DFT results

Within HSE06 hybrid DFT, O8P2PaRb [P-3, No. 147] is found to have a calculated least direct gap of 4.50 eV, a calculated band gap with spin-orbit coupling of 4.33 eV and a calculated least direct gap with spin-orbit coupling of 4.33 eV.
Within r2SCAN meta-GGA, LaAl3AmO7 [P21] is found to have a volume of 13.6 Å³/atom.
Within HSE06 hybrid DFT, BaMn2N3 [Cmcm] is found to have a calculated band gap of 0.00 eV.
Free carriers (electrons) in AgPt2S4 [P2/m, No. 10] was studied in r2SCAN+SOC (remark: The undoped crystal's own electrons and holes change the coefficient by 10 μV/K or more up to 10¹⁸ per cm³ at 600 K and up to 10¹⁹ at 900 K, and the second set's often at heavier doping and lower temperature too. Those values hang on the gap, and on giving electrons and holes the same relaxation time. r2SCAN usually makes a gap too narrow. HSE06 gives these bands a gap of 1.12 eV), where its highest power factor over relaxation time (with a coefficient of at least 100 microvolt per K, 300 K) equals 7.1 ×10¹⁰ W/(m K² s).
Within r2SCAN meta-GGA, Gd3O7Ta [Cmcm, No. 63] is found to have a shear modulus of 88 GPa and a Young's modulus of 220 GPa.
Within r2SCAN+rVV10, Ca3Se4Sn [Cmmm, No. 65] is found to have a gap slope with pressure of -90.0 meV/GPa, a calculated gap slope with log volume of 4.86 eV, a calculated least direct gap slope with log volume of 0.60 eV and a hydrostatic bulk modulus of 54.0 GPa.
Electrons in Ba2Sn [Pnma] was studied in HSE06+SOC, where its Seebeck coefficient at 900 K (doping 1e+18 per cm³) equals -133 μV/K, its Seebeck coefficient at 900 K (doping 1e+19 per cm³) equals -241 μV/K, its Seebeck coefficient at 900 K (doping 1e+20 per cm³) equals -165 μV/K and its Seebeck coefficient at 900 K (doping 1e+21 per cm³) equals -83 μV/K.
Within r2SCAN meta-GGA, BeTe [P42/mnm] (at 4 GPa) (remark: without LO-TO splitting) is found to have a top optical phonon of 538 cm-1. When BeTe (F-43m) is measured, the highest zone-centre phonon is 461 cm⁻¹ (film, Raman scattering).